Computed values

Task: estimate the CAM-B3LYP result for rock-salt CaTe in Fm-3m (on the r2SCAN+rVV10 structure).
Answer: calculated band gap 4.98 eV
Measurements on it find an optical gap of 4.1 eV.